In2Al2PSbAs2 (Pm)
functional: PBEsol
shear modulus (VRH average): 30.92 GPa
VRH Young's modulus: 79.46 GPa
maximum zone-centre vibrational frequency of the computational cell: 382.9 cm⁻¹
mixing enthalpy with respect to Pmm2 In2Al2PAs3 and Pmm2 In2Al2PSb3: 16.25 meV atom⁻¹
Poisson's ratio from the Hill-averaged bulk and shear moduli: 0.285
empirically predicted hardness HV: 4.669 GPa

Co4PtNi (Pmm2)
functional: EAM (force field)
shear modulus (VRH average): 57.32 GPa
VRH Young's modulus: 155.8 GPa
Poisson's ratio from the Hill-averaged bulk and shear moduli: 0.359
isotropic aggregate VP: 4.725 km/s
polycrystalline transverse sound velocity: 2.214 km/s
Debye temperature derived from elastic moduli: 327.9 K

Mn4Fe2PbSn intermetallic (P-4m2)
functional: SevenNet-l3i5 (machine-learned potential)
remark: not the ground state; doubtful: it relaxed to a cell whose proportions differ from the given one's by over 8%
shear modulus (VRH average): 52.64 GPa
VRH Young's modulus: 135.4 GPa
C11: 140.0 GPa
C12: 99.47 GPa
C13: 77.55 GPa
C33: 160.0 GPa

NaMgSbI6 (P312)
functional: SevenNet-l3i5+D3(BJ) (machine-learned potential)
shear modulus (VRH average): 7.48 GPa
VRH Young's modulus: 19.89 GPa
C11: 32.54 GPa
C12: 16.97 GPa
C13: 12.88 GPa
C33: 27.11 GPa

Ag2HgGeSe4 (I-42m)
functional: PET-OMAD-S (machine-learned potential)
shear modulus (VRH average): 13.08 GPa
VRH Young's modulus: 36.25 GPa
C11: 61.84 GPa
C12: 48.42 GPa
C13: 47.38 GPa
C33: 64.93 GPa

HfPtCo2Ni2 intermetallic (P-4m2), superlattice period 2 + 2
functional: SevenNet-0 (machine-learned potential)
shear modulus (VRH average): 57.97 GPa
VRH Young's modulus: 157.8 GPa
Poisson's ratio from the Hill-averaged bulk and shear moduli: 0.362
isotropic aggregate VP: 4.514 km/s
polycrystalline transverse sound velocity: 2.102 km/s
Debye temperature derived from elastic moduli: 300.9 K

SnGeSi10 (P3m1)
functional: r²SCAN
shear modulus (VRH average): 58.70 GPa
VRH Young's modulus: 143.8 GPa
C11: 168.8 GPa
C12: 53.02 GPa
C13: 37.31 GPa
C33: 192.5 GPa

Ga3In2As4Sb (Imm2)
functional: PBEsol
shear modulus (VRH average): 31.37 GPa
VRH Young's modulus: 79.90 GPa
Poisson's ratio from the Hill-averaged bulk and shear moduli: 0.274
empirically predicted hardness HV: 4.737 GPa
isotropic aggregate VP: 4.277 km/s
polycrystalline transverse sound velocity: 2.388 km/s

BaGe7As12 (R-3)
functional: SevenNet-l3i5 (machine-learned potential)
shear modulus (VRH average): 11.72 GPa
VRH Young's modulus: 30.47 GPa
C11: 44.31 GPa
C12: 18.29 GPa
C13: 16.09 GPa
C33: 39.34 GPa

potassium copper telluride KCuTe (P63/mmc)
functional: PET-OMAD-S (machine-learned potential)
shear modulus (VRH average): 19.52 GPa
VRH Young's modulus: 48.41 GPa
C11: 90.34 GPa
C12: 34.54 GPa
C13: 9.73 GPa
C33: 33.63 GPa

Cd5SSe2Te2 (R3m)
functional: Stillinger-Weber (force field)
shear modulus (VRH average): 26.00 GPa
VRH Young's modulus: 66.22 GPa
C11: 83.41 GPa
C12: 31.02 GPa
C13: 29.46 GPa
C33: 92.29 GPa

monoclinic hafnium oxide (P21/c), 6 GPa
functional: r²SCAN
shear modulus (VRH average): 113.8 GPa
VRH Young's modulus: 286.9 GPa
Poisson's ratio from the Hill-averaged bulk and shear moduli: 0.261
isotropic aggregate VP: 5.766 km/s
polycrystalline transverse sound velocity: 3.282 km/s
lab value: HfO2 (P21/c) at ambient pressure: shear modulus = 109.2 GPa (powder, sonic resonance at room temperature); HfO2 (monoclinic, P21/c) at ambient pressure: Young's modulus = 240 GPa (298 K); HfO2 (phase not stated) at ambient pressure: Poisson's ratio = 0.2

barium strontium gold arsenide BaSrAu2As2 (P-3m1), superlattice period 1 + 1
functional: AM05
shear modulus (VRH average): 35.82 GPa
VRH Young's modulus: 89.55 GPa
maximum zone-centre vibrational frequency of the computational cell: 158.3 cm⁻¹
Poisson's ratio from the Hill-averaged bulk and shear moduli: 0.250
isotropic aggregate VP: 3.583 km/s
polycrystalline transverse sound velocity: 2.069 km/s

cesium manganese bromide Cs2MnBr6 (Fm-3m)
functional: PET-OMat-S (machine-learned potential)
shear modulus (VRH average): 3.53 GPa
VRH Young's modulus: 9.12 GPa
C11: 11.04 GPa
C12: 5.50 GPa
C44: 4.14 GPa
Poisson's ratio from the Hill-averaged bulk and shear moduli: 0.293

Cs2InBr5 (P4/mmm)
functional: HSE06
shear modulus (VRH average): 4.22 GPa
VRH Young's modulus: 10.95 GPa
C11: 16.29 GPa
C12: 1.43 GPa
C13: 4.55 GPa
C33: 34.47 GPa

yttrium scandium indium nitride YScIn2N4 (P4mm)
functional: PET-MAD-S 1.6+D3(BJ) (machine-learned potential)
shear modulus (VRH average): 114.6 GPa
VRH Young's modulus: 281.5 GPa
C11: 329.4 GPa
C12: 65.85 GPa
C13: 116.1 GPa
C33: 298.8 GPa

Ta6As5P (P-62m)
functional: MACE-MPA-0 (machine-learned potential)
shear modulus (VRH average): 118.5 GPa
VRH Young's modulus: 301.1 GPa
C11: 329.3 GPa
C12: 147.9 GPa
C13: 154.6 GPa
C33: 403.7 GPa

magnesium iron boride MgFe2B2 (I4/mmm)
functional: MACE-MPA-0 (machine-learned potential)
remark: not the ground state
shear modulus (VRH average): 66.28 GPa
VRH Young's modulus: 171.8 GPa
C11: 202.3 GPa
C12: 141.9 GPa
C13: 95.45 GPa
C33: 198.2 GPa

thiophosphoryl fluoride (Pmn21)
functional: SevenNet-0+D3(BJ) (machine-learned potential)
remark: doubtful: it relaxed to a cell whose proportions differ from the given one's by over 8%
shear modulus (VRH average): 5.93 GPa
VRH Young's modulus: 14.18 GPa
Poisson's ratio from the Hill-averaged bulk and shear moduli: 0.197

Rb4ZnCdGeSn (Cm)
functional: MACE-MPA-0 (machine-learned potential)
shear modulus (VRH average): 4.46 GPa
VRH Young's modulus: 11.81 GPa
Poisson's ratio from the Hill-averaged bulk and shear moduli: 0.326
isotropic aggregate VP: 2.143 km/s
polycrystalline transverse sound velocity: 1.090 km/s
Debye temperature derived from elastic moduli: 106.9 K

SrMgAl4 (P6/mmm)
functional: PET-MAD-S 1.6 (machine-learned potential)
shear modulus (VRH average): 27.86 GPa
VRH Young's modulus: 69.49 GPa
C11: 93.83 GPa
C12: 40.91 GPa
C13: 18.79 GPa
C33: 75.44 GPa

SnSiO4 (C2221)
functional: SevenNet-0+D3(BJ) (machine-learned potential)
shear modulus (VRH average): 15.74 GPa
VRH Young's modulus: 34.08 GPa
Poisson's ratio from the Hill-averaged bulk and shear moduli: 0.083
isotropic aggregate VP: 3.042 km/s
polycrystalline transverse sound velocity: 2.052 km/s
Debye temperature derived from elastic moduli: 266.8 K

LaKSeTe (R3m)
functional: PBEsol
shear modulus (VRH average): 17.76 GPa
VRH Young's modulus: 44.58 GPa
C11: 60.67 GPa
C12: 18.35 GPa
C13: 19.07 GPa

NbPtNi4 intermetallic (F-43m)
functional: PET-OMat-S (machine-learned potential)
shear modulus (VRH average): 108.7 GPa
VRH Young's modulus: 280.8 GPa
C11: 354.9 GPa
C12: 159.5 GPa
C44: 116.7 GPa
Poisson's ratio from the Hill-averaged bulk and shear moduli: 0.292